DFT results

## Ca3Zr2O7 (Cmcm), holes
r2SCAN with spin–orbit coupling results
maximum PF/τ at 300 K: 11 ×10¹⁰ W/(m K² s)
maximum PF/τ at 600 K: 18 ×10¹⁰ W/(m K² s)
maximum PF/τ at 900 K: 20 ×10¹⁰ W/(m K² s)

## Ca11Mn2N10 (Cm)
HSE06 results
computed electronic band gap: 1.54 eV

## Cr(110) bonded to rutile-type RuO2(110)
r2SCAN+rVV10 results
interface spacing: 1.14 angstrom

## NaIn(SeO3)2 (Pnma)
HSE06 results
computed minimum direct band gap: 4.97 eV
computed band-gap energy (incl. SOC): 4.97 eV

## Ba4Sm4Zn3PtO15 (P6_3mc)
r2SCAN results
V/N: 14.7 Å^3/atom
lab value: volume 14.79 Å³/atom (diffraction)

## Fe3CoAl6 (P4/mmm)
r2SCAN results
remark: the magnetic order is undecided
largest atomic magnetic moment: 2.22 Bohr magnetons
μ0M: 0.07 T
Fermi-level spin polarization magnitude: 14 %
energy by which FM order is favored over the best competing order: -48.4 meV per magnetic atom

## KCa4Hg2TlC16 (P3m1)
r2SCAN+rVV10 results
theoretical density: 4.18 g/cm^3
energy relative to competing phases: 68 meV atom⁻¹
cohesion energy: 5.83 eV/atom
D(EF): 0.31 per eV per atom

## LaAg(CO3)2 (C2/c)
GW (G₀W₀@r2SCAN) results
computed electronic band gap: 5.99 eV

## Fe5Ir (Cmmm)
r2SCAN with spin–orbit coupling results
magnetocrystalline anisotropy energy per unit volume: 1.48 MJ/m³
MCA energy: 0.14 meV per magnetic atom
anisotropy field: 1.6 T
magnetic hardness parameter: 0.59
upper limit of the energy product: 1053 kJ/m³
magnetic polarization J (spin only): 2.30 T

## Sc2MnRh3 (Cmmm)
r2SCAN results
heat of formation: -0.91 eV/atom

## CaPt2Al (Pmmn)
r2SCAN results
compression modulus: 72 GPa

## AlGaN2(000-1)/Rh2Ge interface
r2SCAN results
interfacial energy σ: 2.15 J/m²

## GdBi2O4I (P4/mmm), at 300 K
r2SCAN results
lattice thermal conductivity along the a axis: 8.1 W/m·K
κL,b: 8.1 W/m·K
lattice thermal conductivity κl in the c direction: 1.4 W/m·K

## cubic Ge(110) on top of orthorhombic P(010)
r2SCAN+rVV10 with HSE06 band edges results
valence band discontinuity ΔEv (positive if higher in Ge): 0.0497 eV
conduction band discontinuity ΔEc (positive if higher in Ge): 0.328 eV

## Mn5SnBr12 (C2/m)
r2SCAN+U+rVV10 shifted to the HSE06 gap results
long-wavelength refractive index: 2.03
high-frequency dielectric constant: 4.13
real refractive index (589 nm): 2.10
Δn (long-wavelength limit): 0.063
birefringence at a wavelength of 589 nm: 0.073
constringence: 21

## Cu4Al (P2_13), free carriers (electrons)
r2SCAN with spin–orbit coupling results
remark: The undoped crystal's own electrons and holes change the coefficient by 10 μV/K or more up to 10²¹ per cm³ at 300 K, up to 10²¹ at 600 K and up to 10²¹ at 900 K, and the second set's often at heavier doping and lower temperature too. Those values, of which some even have their sign reversed, hang on the overlap, and on giving electrons and holes the same relaxation time. r2SCAN can close a real gap. HSE06 gives these bands no gap
S at carrier concentration 1e+18 cm⁻³ and T = 300 K: 4 μV/K
S at carrier concentration 1e+19 cm⁻³ and T = 300 K: 4 μV/K
S at carrier concentration 1e+20 cm⁻³ and T = 300 K: 4 μV/K
S at carrier concentration 1e+21 cm⁻³ and T = 300 K: 1 μV/K